r2SCAN gives Cr5Ti [#65] a volume-specific absorption cross-section σ_abs/V of a small sphere in H₂O (400–700 nm) of 9.6 μm²/μm³ and a volume-specific absorption cross-section σ_abs/V of a small sphere in H₂O (700–1350 nm) of 3.1 μm²/μm³.
r2SCAN+U+rVV10 gives Br8KRbV2 [#148] a net magnetic moment μ of 0.33 μ_B/atom.
r2SCAN predicts that NiSb2Zn [#164] has a Ni 3d electron count per atom (filled states) of 8.9, a Ni 3d-band center vs. EF (occupied states) of -2.52 eV, a Zn 3d electron count per atom (filled states) of 10, a Zn 3d-band center vs. EF (occupied states) of -7.96 eV, a Sb 5s electron count per atom (filled states) of 1.8 and a Sb 5s-band center vs. EF (occupied states) of -9.82 eV.
HSE06 gives wolframite-type O4WZn (under an applied pressure of 20 GPa) an a-axis length of 4.544 Å, a length of lattice vector b of 5.521 Å, a lattice parameter c of 4.804 Å, a mass density of 8.633 g cm⁻³, a mean NN distance of 1.840 Å and a distance from zinc to the closest atom in its first coordination shell of 1.964 Å. Measurements on O4WZn (P2/c) at ambient pressure find a density of 7.8 g/cm³ (experimental density). Measurements on O4WZn (monoclinic wolframite, P2/c) find a = 4.684, b = 5.71, c = 4.922 Å (powder, diffraction, on the paper's own axes).
MACE-MPA-0 (machine-learned potential) predicts that TiMo3 [Fm-3m] has a lowest ω_opt(Γ) (< 0 if imaginary) of 189.2 cm^-1.
r2SCAN gives Fe5Co3 [Immm] an unscreened free-carrier plasma energy ħω_p of 6.36 eV, a lowest principal unscreened plasma frequency of 6.08 eV, a lowest plasmon energy of 6.92 eV, a localized surface plasmon resonance quality factor −ε1/ε2 at 633 nm of 0.08, a solar energy absorption of an opaque layer of 38 % and a daylight transmittance of a 10 nm film of 25 %.
LAK predicts that CHf2Sb [#194] has a formation energy per atom of -0.73 eV per atom.
r2SCAN predicts that ordered Mg0.75Hg0.25 [#155] has an average volume per atom of 21.6 A^3/atom. When it is measured, the volume is 21.68 Å³/atom (diffraction).
r2SCAN predicts that Ba2HgO3 [#15] has a formation energy per atom of -2.04 eV per atom.
r2SCAN predicts that FePd3 [#139] has a perceptual lightness L* of 86, an a* coordinate in CIELAB color space of -1, a colour coordinate b* of 1 and a colour coordinate C* (CIELAB) of 2.
r2SCAN+rVV10 gives AgSrTe2 [#139] a volume-specific absorption cross-section σ_abs/V of a small sphere in H₂O (400–700 nm) of 10 μm²/μm³ and a volume-specific absorption cross-section σ_abs/V of a small sphere in H₂O (700–1350 nm) of 17 μm²/μm³.
r2SCAN predicts that As5Rh5Ta4 [#82] has a ΔE_hull of 38 meV per atom, a cohesive energy Ec of 5.83 eV per atom, a mass density of 10.36 g cm⁻³ and a SOC-corrected formation energy of -0.584 eV per atom.